First-principles data

* In$_{3}$IrLa$_{8}$ (P6$_{3}$mc): DFT (r2SCAN) electrons per atom (filled shells, La 5d) 2.2, band centre from the Fermi level (filled shells, La 5d) -1.58 eV, electrons per atom (filled shells, La 4f) 0.1, band centre from the Fermi level (filled shells, La 4f) -1.31 eV, electrons per atom (filled shells, Ir 5d) 7.8, band centre from the Fermi level (filled shells, Ir 5d) -2.91 eV
* ThYN$_{2}$ (P4/mmm): DFT (r2SCAN) magnetic moment 0.0 μB per atom
* PtGe (P3m1): LAK volume 20 Å³ per atom; vs expt.: PtGe (Pnma): volume = 16.08 Å³/atom (diffraction)
* TaTi$_{3}$Sc$_{2}$N$_{6}$ (C2/m): DFT (r2SCAN) (remark: metallic, and in good metals electrons carry most of the heat) bulk over shear modulus 1.43, longitudinal sound speed 8.86 km/s, transverse sound speed 5.33 km/s, mean sound speed 5.89 km/s, Debye temperature 810 K, minimum lattice thermal conductivity 2.3 W/(m K)
* Li2HgP4O12 (P21/c): DFT (r2SCAN) formation energy -2.2 eV per atom
* SnAgPt$_{2}$ (Fm-3m): DFT (PBEsol) (remark: doubtful: the cell is unstable against strain in DFT) elastic constant C11 162.4 GPa, elastic constant C12 193.2 GPa, elastic constant C44 67.03 GPa
* Al$_{2}$Ca$_{4}$Si$_{2}$O$_{11}$ (C2): DFT (r2SCAN) electronic permittivity by r2SCAN 3.21
* CoFeB$_{2}$ (Pmc2$_{1}$): DFT (r2SCAN) elastic constant (C11) 495 GPa, elastic constant (C12) 196 GPa, elastic constant (C13) 213 GPa, elastic constant (C22) 479 GPa, elastic constant (C23) 172 GPa, elastic constant (C33) 387 GPa
* YAuBi2 (I4/mmm): r²SCAN+rVV10 unscreened plasma energy of free electrons 4.56 eV, least unscreened plasma energy over polarisations 2.66 eV, lowest plasmon 13.26 eV, plasmonic quality −ε1/ε2 at 633 nm 0.16, sunlight absorbed by an opaque piece 34 %, daylight through a 10 nm film 14 %
* Ga$_{2}$Pd$_{2}$La (I4/mmm): DFT (r2SCAN) elastic constant (C11) 133 GPa, elastic constant (C12) 69.2 GPa, elastic constant (C13) 92.9 GPa, elastic constant (C33) 120 GPa, elastic constant (C44) 25.6 GPa, elastic constant (C66) 16.0 GPa
* Ba$_{4}$Sb$_{2}$O (I4mm): r²SCAN+rVV10 mean Bader basin volume (Ba) 29.5 Å³, mean Bader basin volume (Sb) 58.5 Å³, mean Bader basin volume (O) 17.1 Å³
* LaBiGa2O6 (R3): DFT (PBEsol) formation energy -2.2 eV per atom
* δ-AuSn (P63/mmc), Ru substituting for Au, 1 in 16: optB88-vdW density of states within about 0.4 eV of the Fermi level 0.375 states/eV per atom
* Al$_{2}$Ga$_{4}$As$_{3}$Sb$_{3}$ (P3m1), neutral Ga antisite on the As site (site 3 of 3), 36-atom cell: hybrid DFT (HSE06) calculated widest gap near the Fermi level 0.388 eV, calculated gap between filled and empty levels 0.000 eV
* ZnHgCdMgTe$_{4}$ (Pm): hybrid DFT (HSE06) lowest optical phonon at the zone centre (negative if imaginary) 28.82 cm⁻¹
* Ga$_{2}$Sc$_{5}$Si (I4/mcm): DFT (r2SCAN) electrons per atom (filled shells, Sc 3d) 1.8, band centre from the Fermi level (filled shells, Sc 3d) -1.50 eV, electrons per atom (filled shells, Ga 4s) 1.2, band centre from the Fermi level (filled shells, Ga 4s) -6.57 eV, electrons per atom (filled shells, Ga 4p) 2.7, band centre from the Fermi level (filled shells, Ga 4p) -2.08 eV
* Ti3Zn2O (P4132), Cu substituting for Zn, 1 in 8: hybrid DFT (HSE06) density of states within about 0.4 eV of the Fermi level 0.656 states/eV per atom
* Ni$_{2}$Co$_{5}$Mn$_{3}$ (P3m1): DFT (r2SCAN) (remark: doubtful) magnetic moment 2.0 μB per atom
* PtSnS4 (P2/m), electrons: HSE06 + SOC highest power factor over relaxation time (300 K) 21 ×10¹⁰ W/(m K² s), highest power factor over relaxation time (600 K) 55 ×10¹⁰ W/(m K² s), highest power factor over relaxation time (900 K) 79 ×10¹⁰ W/(m K² s)
* (120) magnesium tin nitride surface (Pna2$_{1}$): DFT (r2SCAN) surface energy 1.8 J/m²
* Sn$_{6}$Ge$_{5}$Si$_{5}$ (P3m1), +1% biaxial strain in the (0001) plane: PET-OMat-S+D3(BJ) (machine-learned potential) energy relative to the unstrained cell 1.863 meV/atom, mean in-plane stress, positive in tension 1.086 GPa
* zinc silicate phase III, at 300 K: DFT (r2SCAN) median free path (heat carriers) 120 nm, median speed (heat carriers) 2.8 km/s, median lifetime (heat carriers) 39 ps
* Mg$_{2}$BN$_{2}$Cl (C2/c), on the lattice of Mg2BN2Br: B3LYP lowest optical phonon at the zone centre (negative if imaginary) 71.86 cm⁻¹
* zirconium titanate (C2), +3% biaxial strain in the (001) plane, other dimensions held: DFT-LDA calculated smallest direct gap 3.212 eV; vs expt.: unstrained ZrTiO4 (alloy, Pbcn): band gap = 3.65 eV (diffuse reflectance at room temperature)
* Y2NiSi (Amm2): hybrid DFT (HSE06) lowest optical phonon at the zone centre (negative if imaginary) 118.8 cm⁻¹
* Ca$_{5}$TeSe$_{4}$ (Immm): TPSSh calculated smallest direct gap 2.606 eV
* Cu$_{2}$Pt$_{5}$Si (Pbam): DFT (r2SCAN) resistivity times mean free path along worst axis 15.7 ×10⁻¹⁶ Ω m²
* SnCdF$_{6}$ (R-3), electrons: r²SCAN + SOC highest power factor over relaxation time (300 K) 3.1 ×10¹⁰ W/(m K² s), highest power factor over relaxation time (600 K) 8.5 ×10¹⁰ W/(m K² s), highest power factor over relaxation time (900 K) 15 ×10¹⁰ W/(m K² s)
* MoSc$_{12}$C$_{7}$ (R-3): DFT (r2SCAN) resistivity times mean free path along worst axis 37.4 ×10⁻¹⁶ Ω m²
* AgInS$_{2}$O$_{8}$ (C2/m), native Ag interstitial, in the growth that favours it most: r²SCAN with HSE06 band edges formation energy with Fermi level at valence band top (charge +1) -0.73 eV, formation energy with Fermi level at valence band top (charge -1) 5.33 eV
* X2-lutetium oxyorthosilicate (C2/c): DFT (r2SCAN) shear modulus 68 GPa, Young's modulus 169 GPa; vs expt.: shear modulus = 71 GPa (polycrystal, 295 K, impulse excitation), Young's modulus = 176 GPa (polycrystal, 295 K, impulse excitation)
* MoMg$_{3}$O$_{6}$ (R3): r²SCAN shifted to the HSE06 gap onset of direct absorption at 1 per μm 4.02 eV, calculated onset above band gap 0.17 eV, onset of direct absorption at 10 per μm 4.09 eV, direct absorption at 589 nm 0.00 per μm, efficiency of an ideal solar cell 0.5 μm thick by direct absorption 0.0 %